Computed values

1. monoclinic K₄ScCr₂F₁₂ [Cm, no. 8]: r2SCAN+U atomic volume 15 Å3/atom
2. tetragonal USbAs [I4/mmm, no. 139]: r2SCAN+rVV10 atomic volume 25 Å3/atom [experiment: USbAs (P4/nmm): volume 24.32 Å³/atom (diffraction)]
3. hexagonal YPtP [P6₃/mmc, no. 194]: DFT (PBE) atomic volume 19 Å3/atom
4. tetragonal Rb₂CrSnCl₆ [I4/m, no. 87]: r2SCAN+U+rVV10 atomic volume 28 Å3/atom
5. sphalerite-type CdSe: PET-OMat-S (machine-learned potential) atomic volume 30 Å3/atom [experiment: CdSe (P63mc): volume 28.05 Å³/atom (diffraction)]
6. tetragonal KCd₄P₃ [P4/mmm, no. 123]: r2SCAN meta-GGA atomic volume 25 Å3/atom [experiment: KCd4P3 (R-3m): volume 24.20 Å³/atom (200 K, diffraction)]
7. rhombohedral SrMn₃O₆ [R3, no. 146]: r2SCAN meta-GGA atomic volume 13 Å3/atom
8. orthorhombic RbKCaBr₄ [Imma, no. 74]: r2SCAN meta-GGA atomic volume 41 Å3/atom
9. monoclinic BiF₅ [C2/c, no. 15]: r2SCAN+D4 atomic volume 14 Å3/atom [experiment: BiF5 (I4/m): volume 15.26 Å³/atom (diffraction)]
10. perovskite CaHfS₃: r2SCAN meta-GGA atomic volume 22 Å3/atom
11. monoclinic LaCuSe₂ [P2₁/c, no. 14]: r2SCAN+rVV10 atomic volume 23 Å3/atom [experiment: volume 23.06 Å³/atom (diffraction)]
12. zinc-blende InP, -2.4% uniaxial strain along [111]: DFT (PBEsol) atomic volume 25 Å3/atom [experiment: unstrained InP (F-43m): volume 25.41 Å³/atom (diffraction)]
13. hexagonal YPt₂In [P6₃/mmc, no. 194]: r2SCAN meta-GGA atomic volume 20 Å3/atom
14. zinc-blende SiGe [F-43m]: r2SCAN meta-GGA atomic volume 21 Å3/atom
15. hcp Y [P63/mmc], -0.75% biaxial strain in the (11-20) plane: DFT (PBEsol) atomic volume 31 Å3/atom [experiment: unstrained Y (P63/mmc): volume 33.18 Å³/atom (diffraction)]
16. tetragonal AgAuCl₂ [P4₁22, no. 91]: r2SCAN+rVV10 atomic volume 25 Å3/atom
17. orthorhombic CsAu₄Ge [Cmcm, no. 63], no spin: r2SCAN meta-GGA atomic volume 24 Å3/atom
18. tetragonal FeNiBe₄ [P4/mmm, no. 123]: r2SCAN meta-GGA atomic volume 9 Å3/atom
19. SrRh4SnAs2 [P4/mmm], no spin: r2SCAN meta-GGA atomic volume 19 Å3/atom
20. rhombohedral MgGeO₃ [R3c, no. 161]: r2SCAN+rVV10 atomic volume 9 Å3/atom [experiment: MgGeO3 (C2/c): volume 10.88 Å³/atom (293 K, diffraction)]
21. cubic perovskite CsCaF₃ [Pm3̄m, no. 221]: DFT (PBE) atomic volume 19 Å3/atom
22. tetragonal Mn₆CrO₇ [I4̄m2, no. 119]: r2SCAN meta-GGA atomic volume 13 Å3/atom
23. MgGa2 [P-62m]: DFT (PBEsol) atomic volume 18 Å3/atom [experiment: MgGa2 (P63/mmc): volume 19.01 Å³/atom (diffraction)]
24. O3-NaRhO2 [R-3m], +2% biaxial strain in the (0001) plane: DFT (PBEsol) atomic volume 11 Å3/atom [experiment: unstrained NaRhO2 (R-3m): volume 10.75 Å³/atom (diffraction)]